When O-site N in Ca2Ge3O8 [C2/m, No. 12] (4i position, fractional coordinates 0.1, 0, 0.4) is calculated with r²SCAN with HSE06 band edges (remark: further charges may be stable), the unpaired electron number in the q = 0 state is 1 and the unpaired electron number in the q = -1 state is 0.00.
We ran PET-OMat-S (machine-learned potential) on Al3GaMo4Zr4 [Amm2, No. 38] (+2.4% (001) biaxial strain) and found that its V/N is 18.9 Å3/atom.
We ran vdW-DF3-opt1 on HgMg3O4 [P-43m, No. 215] and found that its lowest zone-center optical phonon frequency (negative if imaginary) is 92.22 cm⁻¹.
When C4Cs3N4Rb [Fmm2, No. 42] is calculated with hybrid DFT (HSE06), the ΔEf is -0.30 eV/atom.
We ran MACE-MPA-0 (machine-learned potential) on NbCoP [P-62m] and found that its lowest zone-center optical phonon frequency (negative if imaginary) is 148.4 cm⁻¹.
When Au7Ga [Fm-3m, No. 225] is calculated with DFT (r2SCAN), the V/N is 17.4 Å3/atom.
When Ta2AgAl5 [P4/mmm] is calculated with EAM (force field), the V/N is 16.9 Å3/atom.
When a neutral vacant Ti site in MoPd6Ti [Pmm2, No. 25] (relative to the pure elements, supercell of 32 atoms) is calculated with hybrid DFT (HSE06) (remark: doubtful: it includes the strain energy of another functional's geometry), the defect formation energy is 3.78 eV.
When La2O3 (C-form, Ia-3) is measured, the optical gap is 5.6 eV (film, onset of strong absorption, UV absorption edge). When cubic lanthana [Ia-3, No. 206] is calculated with AM05, the calculated energy gap is 3.60 eV.
We ran MS-B86bl on Au4Cu3Zn [I4/mmm] and found that its V/N is 14.6 Å3/atom.
We ran r²SCAN+rVV10 on PaIBr [C2/m] and found that its energy per unit area required to peel a layer from the bulk is 17.0 meV/Å^2, its E_exf per atom is 68 meV atom⁻¹ and its monolayer E_vac − E_VBM is 4.30 eV.
In experiments on ScAlCO (R-3m), the volume is 11.55 Å³/atom (293 K, diffraction). We ran DFT (r2SCAN) on ScAlCO [R-3m] and found that its V/N is 11.6 Å3/atom.
We ran DFT (r2SCAN) on Ge3O8Zn2 [P4_332, No. 212] (300 K) and found that its lattice thermal conductivity (kL) is 11 W/m-K, its isotopically pure κph is 11 W/m-K, its polycrystalline lattice thermal conductivity (100 nm grain size) is 4.4 W/m-K, its lattice thermal diffusivity is 3.9 mm²/s, its isochoric volumetric heat capacity is 2.79 MJ/(m³ K) and its heat-capacity-weighted anharmonic phonon linewidth as a percentage of frequency is 1.4.
When CsNbF6 (cesium hexafluoroniobate) [R-3, No. 148] is calculated with GW (G0W0@r²SCAN), the calculated lowest direct bandgap is 10.03 eV, the QP weight at the VBM is 0.77, the renormalisation factor Z at the conduction-band minimum is 0.83, the calculated band gap with SOC is 9.98 eV and the calculated direct gap Eg,dir with spin-orbit coupling included is 10.00 eV.
We ran DFT (r2SCAN) on Na3US4 [Cmmm] and found that its largest spin magnetic moment in an atom-centered sphere is 1.18 μ_B.
When D022 VAl3 [I4/mmm] (-0.5% biaxial strain in the (110) plane) is calculated with DFT (LDA), the lowest zone-center optical phonon frequency (negative if imaginary) is 227.6 cm⁻¹.